DFT results

Q: What does DFT-PBEsol give for rhombohedral ordered In0.8Al0.2As0.8Sb0.2 (space group No. 160)?
A: The volume is 28.3 Å³ per atom.

Task: estimate the DFT-PBEsol result for TlSe-type InTe (-1.6% equibiaxial strain in (100)).
Answer: volume 30.0 Å³ per atom
In the lab, unstrained InTe (Fm-3m) shows a volume of 29.22 Å³/atom (diffraction).

Task: estimate the SevenNet-0 (machine-learned potential) result for monoclinic Ga7N2P2As3 (space group No. 8).
Answer: volume 19.3 Å³ per atom

Task: estimate the DFT-PBEsol result for orthorhombic PtAu5 intermetallic (space group No. 65) (-2.4% equibiaxial strain in (100)).
Answer: volume 16.4 Å³ per atom

Task: estimate the DFT (r2SCAN) result for monoclinic Na2LaSbTe3S (space group No. 6).
Answer: volume 31.5 Å³ per atom

Task: estimate the r²SCAN+rVV10 result for C10H10CoN12O2 (space group P21/c).
Answer: volume 9.6 Å³ per atom

Q: What does DFT (r2SCAN) give for orthorhombic In5N2Sb3 (space group No. 44) (under an applied pressure of 3 GPa)?
A: The volume is 22.5 Å³ per atom.

Task: estimate the DFT-PBEsol result for hexagonal IrCo5 intermetallic (space group No. 189).
Answer: volume 11.0 Å³ per atom

Task: estimate the DFT (r2SCAN) result for USbS (space group P4/nmm).
Answer: volume 24.7 Å³ per atom

Q: What does r²SCAN+rVV10 give for tetragonal potassium mercury tin telluride (K2HgSnTe4) (space group No. 121)?
A: The volume is 33.8 Å³ per atom.

Task: estimate the r²SCAN+rVV10 result for triclinic C15H10ClNOS2 (space group No. 2).
Answer: volume 11.0 Å³ per atom

Q: What does DFT (r2SCAN) give for cubic HfCo4Rh intermetallic (space group No. 216)?
A: The volume is 12.8 Å³ per atom.

Q: What does DFT (r2SCAN) give for orthorhombic SrAsF5 (space group No. 57)?
A: The volume is 14.8 Å³ per atom.

Task: estimate the DFT (r2SCAN) result for orthorhombic Pd3PtCu2 intermetallic (space group No. 65).
Answer: volume 13.9 Å³ per atom

Q: What does MACE-MPA-0 (machine-learned potential) give for orthorhombic Au3Cu5 intermetallic (space group No. 65) (+1.2% equibiaxial strain in (001))?
A: The volume is 14.5 Å³ per atom.

Task: estimate the r²SCAN+SOC result for orthorhombic strontium iridium germanide (SrIrGe3) (space group No. 42).
Answer: volume 20.3 Å³ per atom